{"compound": "KCeIn2Br6", "space_group": "R3", "method": "r²SCAN+U", "calculated band gap [eV]": 2.14}
{"compound": "Sc₃Bi₂S", "space_group": "Immm", "method": "r²SCAN", "bulk modulus [GPa]": 72}
{"compound": "RbFeNpN3", "space_group": "P-1", "method": "r²SCAN", "conduction-band effective mass [m_e]": 3.50}
{"compound": "C10H6Cu2N4", "space_group": "C2/c", "method": "r²SCAN+rVV10", "elastic stiffness C11 [GPa]": 14.0, "elastic stiffness C12 [GPa]": 8.0, "elastic stiffness C13 [GPa]": 12.0, "elastic stiffness C22 [GPa]": 51.0, "elastic stiffness C23 [GPa]": 14.0, "elastic stiffness C33 [GPa]": 28.0}
{"compound": "Pd₂AuBi", "system": "(110) thin film, t ≈ 9 Å, outermost Au atoms replaced with Cu", "method": "PBEsol", "workfunction [eV]": 4.58}
{"compound": "NaLuPdO₃", "space_group": "C2/m", "method": "r²SCAN", "calculated band gap [eV]": 0.95}
{"compound": "MnPd₃In₂", "space_group": "Cmmm", "method": "r²SCAN", "Mn 3d PDOS per atom integrated over occupied states": 5.4, "occupied Mn 3d band centre relative to E_F [eV]": -3.45, "Pd 4d PDOS per atom integrated over occupied states": 9.4, "occupied Pd 4d band centre relative to E_F [eV]": -3.31, "In 5s PDOS per atom integrated over occupied states": 1.0, "occupied In 5s band centre relative to E_F [eV]": -6.65}
{"compound": "TaB", "space_group": "P21/m", "method": "r²SCAN", "mean atomic volume [Å³ per atom]": 11.3, "experimental value": "TaB (Cmcm): volume = 11.21 Å³/atom (diffraction)"}
{"compound": "ScMg2CBi", "space_group": "P4/mmm", "method": "r²SCAN", "shortest Mg–C bond length [Å]": 2.22, "shortest Sc–C bond length [Å]": 2.31, "shortest Sc–Bi bond length [Å]": 3.15}
{"compound": "MnNiRuZn", "space_group": "P4mm", "method": "r²SCAN", "imaginary part of the dielectric constant due to interband transitions at 3 eV": 17, "imaginary part of the dielectric constant due to interband transitions at 5 eV": 6.9}
{"compound": "La₄CuAu₂As₈", "space_group": "P1", "method": "r²SCAN", "mean atomic volume [Å³ per atom]": 23.5}
{"compound": "Hf₂Ga", "space_group": "I4/mcm", "system": "isolated Sc impurity", "method": "r²SCAN", "remark": "it replaces Hf; with a chemical potential of -0.09 eV for the replaced atom", "solution energy referenced to the solute's elemental chemical potential [eV]": 0.26}